Calculated properties

Task: estimate the LDA result for paramelaconite (Cu₄O₃).
Answer: Cu spin magnetic moment m_s 0.19 μB
Measurements on it find an ordered moment of 0.46 μB (for Cu, on Cu²⁺, the only magnetic site, by neutron diffraction, on a natural single crystal).